| compound | symmetry | system | theory | result | measured |
|---|---|---|---|---|---|
| AlSbO4 | #63 | keeping the AlAsO4 lattice | GW (G0W0@HSE06) | calculated direct band gap 4.464 eV | - |
| ordered Zr0.75Ti0.25O2 | #215 | at 2.5 GPa | evGW@r2SCAN | calculated direct band gap 6.202 eV | - |
| CdBiSbTe | #160 | - | r2SCAN meta-GGA | calculated direct band gap 0.690 eV | - |
| AlN | #136 | [110] axis strained uniaxially by +1.5% | HSE06 hybrid DFT | calculated direct band gap 5.194 eV | AlN (F-43m): smallest direct gap 5.93 eV (film, spectroscopic ellipsometry) |
| Be3MgSeTe3 | #160 | [0001] axis strained uniaxially by -1.6% | HSE06 hybrid DFT | calculated direct band gap 2.519 eV; strain energy 2.213 meV/atom; uniaxial stress (+ tensile, − compressive) -1.888 GPa | - |
| In4GaP4As | Imm2 | (100) surface, 4.1 Å film | HSE06 hybrid DFT | calculated direct band gap 1.960 eV | - |
| TiSiO4 | #88 | - | HSE06 hybrid DFT | calculated direct band gap 4.300 eV | - |
| Ge3Si5 | P-43m | - | DFT-LDA | calculated direct band gap 0.364 eV | - |
| GaAlB2P4 | Amm2 | on the lattice of GaAlB2As4 | HSEsol | calculated direct band gap 1.714 eV | - |
| scheelite SrWO4 | #88 | - | GW (G0W0@HSE06) | calculated direct band gap 7.123 eV | - |
| Cs2AuH5 | #107 | (001)-plane biaxial strain: -1% | HSE06 hybrid DFT | calculated direct band gap 2.305 eV; directionally averaged hole effective mass (harmonic mean) 1.413 mₑ; strain energy 0.262 meV/atom; avg. in-plane stress (+ = tension) -0.178 GPa | - |
| cubic BP | - | +1.5% shear, axes [110] and [001] | r2SCAN+D4 | calculated direct band gap 3.460 eV | BP (F-43m): smallest direct gap 4.25 eV (film, photo- and electroreflectance) |